{"formula": "high quartz (SiO2)", "case": "-2.4% uniaxial deformation along [0001]", "xc": "HSE06", "calculated E_g^dir [eV]": 7.804, "E_strain [meV per atom]": 2.576, "σ (uniaxial, tension positive) [GPa]": -2.454, "experiment": "unstrained SiO2 (P42/mnm): optical gap 8.75 eV (single crystal, 290 K, optical absorption threshold)"}